Computed values

compound & space group & case & method & result & measured \\
\hline
tetragonal strontium acetylide & - & +2% [110] uniaxial strain & r2SCAN & a-axis length 4.139 Å; unit cell dimension c 6.803 Å; theoretical density 3.183 g/cc; mean distance to the closest neighbouring atom 1.762 Å; shortest Sr–neighbor distance in the first coordination shell 2.774 Å; maximum distance from Sr to its first-shell neighbors 3.026 Å & unstrained SrC2 (I4/mmm): density = 3.26 g/cm³ (X-ray density); unstrained SrC2 (tetragonal, I4/mmm): a = 4.11, c = 6.68 Å \\
tetragonal barium dioxide & I4/mmm, #139 & +1.2% (001) biaxial strain & PBEsol & a-axis length 3.819 Å; unit cell dimension c 6.712 Å; theoretical density 5.746 g/cc; mean distance to the closest neighbouring atom 1.857 Å; maximum distance from Ba to its first-shell neighbors 2.799 Å; lattice strain Δd/d_0 of the (001) planes -0.596 % & unstrained BaO2 (C11, tetragonal, I4/mmm): a = 3.816, c = 6.851 Å; unstrained BaO2 (tetragonal, I4/mmm): density = 5.43 g/cm³ \\
C3GeSi3Sn & P3m1, #156 & -1.6% [11-20] uniaxial strain & PBE & a-axis length 3.400 Å; unit cell dimension c 11.44 Å; theoretical density 4.566 g/cc; mean distance to the closest neighbouring atom 1.966 Å; shortest Sn–neighbor distance in the first coordination shell 2.124 Å; maximum distance from Sn to its first-shell neighbors 2.129 Å & - \\
ZrP & Fm-3m & - & PBEsol & a-axis length 5.236 Å; theoretical density 5.655 g/cc; mean distance to the closest neighbouring atom 2.618 Å & a = 5.27 Å (NaCl type), density = 5.43 g/cm³ (α, X-ray) \\
half-Heusler lithium zinc arsenide & F-43m, #216 & pressurized to 12 GPa & PBEsol & a-axis length 5.613 Å; theoretical density 5.531 g/cc; mean distance to the closest neighbouring atom 2.430 Å; shortest Zn–neighbor distance in the first coordination shell 2.430 Å; maximum distance from Zn to its first-shell neighbors 2.430 Å; volumetric strain -13.36 % & LiZnAs (fluorite, F-43m) at ambient pressure: a = 5.924 Å; LiZnAs (zincblende, F-43m) at ambient pressure: density = 4.58 g/cm³ \\
cubic BaF2 & Fm-3m & at 7.5 GPa & PBEsol & a-axis length 5.968 Å; theoretical density 5.479 g/cc; mean distance to the closest neighbouring atom 2.584 Å; shortest Ba–neighbor distance in the first coordination shell 2.584 Å; maximum distance from Ba to its first-shell neighbors 2.584 Å; volumetric strain -9.227 % & BaF2 (Fm-3m) at ambient pressure: a = 6.2 Å (298 K); BaF2 (fluorite, Fm-3m) at ambient pressure: density = 4.886 g/cm³ (298 K, X-ray density) \\
rock-salt titanium(III) nitride & Fm-3m, #225 & pressurized to 5 GPa & PBEsol & a-axis length 4.182 Å; theoretical density 5.619 g/cc; mean distance to the closest neighbouring atom 2.091 Å; shortest N–neighbor distance in the first coordination shell 2.091 Å; maximum distance from N to its first-shell neighbors 2.091 Å; volumetric strain -1.596 % & TiN (Fm-3m) at ambient pressure: a = 4.22 Å; TiN (cubic (fcc), Fm-3m) at ambient pressure: density = 5.4 g/cm³ \\
hexagonal close-packed elemental thallium & - & pressurized to 1 GPa & r2SCAN & a-axis length 3.529 Å; unit cell dimension c 5.444 Å; theoretical density 11.56 g/cc; mean distance to the closest neighbouring atom 3.400 Å; shortest Tl–neighbor distance in the first coordination shell 3.400 Å; maximum distance from Tl to its first-shell neighbors 3.529 Å & Tl (α, hP2, P63/mmc) at ambient pressure: a = 3.457 Å; Tl (α, hexagonal, P63/mmc) at ambient pressure: density = 11.85 g/cm³ (293 K) \\
copper zinc tin selenide & I-42m, #121 & - & PBE & a-axis length 5.768 Å; unit cell dimension c 11.53 Å & a = 5.681, c = 11.34 Å (stannite, 300 K) \\
CoFeSi4 & R-3m, #166 & - & PBE & a-axis length 3.800 Å; unit cell dimension c 18.59 Å & - \\
GaInP2 & P3m1, #156 & - & PBEsol & a-axis length 3.984 Å; unit cell dimension c 6.591 Å; theoretical density 4.517 g/cc; mean distance to the closest neighbouring atom 2.405 Å; shortest Ga–neighbor distance in the first coordination shell 2.357 Å; maximum distance from Ga to its first-shell neighbors 2.415 Å & - \\
AlNaSi & P4/nmm, #129 & -1% (001) biaxial strain & PBEsol & a-axis length 4.065 Å; unit cell dimension c 7.343 Å; theoretical density 2.136 g/cc; mean distance to the closest neighbouring atom 2.730 Å; shortest Na–neighbor distance in the first coordination shell 3.087 Å; maximum distance from Na to its first-shell neighbors 3.505 Å & unstrained AlNaSi (P4/nmm): a = 4.135, c = 7.379 Å (diffraction) \\
ringwoodite (dimagnesium silicate) & - & pressurized to 5 GPa & PBEsol & a-axis length 8.008 Å; theoretical density 3.639 g/cc; mean distance to the closest neighbouring atom 1.772 Å; shortest O–neighbor distance in the first coordination shell 1.664 Å; maximum distance from O to its first-shell neighbors 1.664 Å; volumetric strain -2.530 % & Mg2SiO4 (spinel, Fd-3m) at ambient pressure: a = 8.08 Å; Mg2SiO4 (γ, Fd-3m) at ambient pressure: density = 3.549 g/cm³ (298 K) \\
CdO2Zn & P3m1, #156 & - & PBEsol & a-axis length 3.380 Å; unit cell dimension c 5.636 Å; theoretical density 6.247 g/cc; mean distance to the closest neighbouring atom 2.018 Å & - \\
CdS2Zn & P-4m2, #115 & - & PBEsol & a-axis length 3.928 Å; unit cell dimension c 5.654 Å; theoretical density 4.606 g/cc; mean distance to the closest neighbouring atom 2.380 Å; shortest Cd–neighbor distance in the first coordination shell 2.508 Å; maximum distance from Cd to its first-shell neighbors 2.508 Å & - \\
BLaNNi & P4/nmm, #129 & - & PBEsol & a-axis length 3.705 Å; unit cell dimension c 7.370 Å; theoretical density 7.303 g/cc; mean distance to the closest neighbouring atom 1.880 Å & a = 3.727 Å (tetragonal) \\
zinc-blende ZnSe & F-43m, #216 & pressurized to 1 GPa & PBEsol & a-axis length 5.603 Å; theoretical density 5.452 g/cc; mean distance to the closest neighbouring atom 2.426 Å; shortest Zn–neighbor distance in the first coordination shell 2.426 Å; maximum distance from Zn to its first-shell neighbors 2.426 Å; volumetric strain -1.446 % & ZnSe (F-43m) at ambient pressure: density = 5.263 g/cm³; ZnSe (cubic, F-43m) at ambient pressure: a = 5.668 Å (300 K) \\
As2In3Sb & Cm, #8 & - & r2SCAN & a-axis length 22.99 Å; lattice constant b 4.439 Å; unit cell dimension c 7.654 Å; theoretical density 5.549 g/cc; mean distance to the closest neighbouring atom 2.674 Å & - \\
Ti2AlC MAX phase & P63/mmc & - & PBEsol & a-axis length 3.038 Å; unit cell dimension c 13.63 Å; theoretical density 4.108 g/cc; mean distance to the closest neighbouring atom 2.285 Å & a = 3.056, c = 13.623 Å, density = 4.1 g/cm³ (211 MAX phase) \\
GeSi3 & P3m1, #156 & -1.5% [0001] uniaxial strain & r2SCAN & a-axis length 3.874 Å; unit cell dimension c 6.296 Å; theoretical density 3.184 g/cc; mean distance to the closest neighbouring atom 2.357 Å; shortest Ge–neighbor distance in the first coordination shell 2.378 Å; maximum distance from Ge to its first-shell neighbors 2.391 Å & - \\
As3Br3Sb4 & P-1, #2 & - & PBE+D3(BJ) & a-axis length 4.036 Å; lattice constant b 7.314 Å; unit cell dimension c 9.648 Å & - \\
Cd3SeTe2 & P31m, #157 & - & r2SCAN & a-axis length 7.855 Å; unit cell dimension c 7.428 Å; theoretical density 5.618 g/cc; mean distance to the closest neighbouring atom 2.735 Å; mean separation ⟨d⟩ between selenium and its 4 closest neighbors 2.688 Å & - \\
zinc-blende ZnS & - & pressurized to 5 GPa & PBEsol & a-axis length 5.254 Å; theoretical density 4.463 g/cc; mean distance to the closest neighbouring atom 2.275 Å; shortest S–neighbor distance in the first coordination shell 2.275 Å; maximum distance from S to its first-shell neighbors 2.275 Å; volumetric strain -5.348 % & ZnS (F-43m) at ambient pressure: density = 4080 kg/m³ (polycrystal, standard CVD); ZnS (sphalerite, F-43m) at ambient pressure: a = 5.406 Å (synthetic) \\
cubic BAs & F-43m & - & PBEsol & a-axis length 4.769 Å; theoretical density 5.252 g/cc; mean distance to the closest neighbouring atom 2.065 Å & a = 4.777 Å, density = 5.22 g/cm³ \\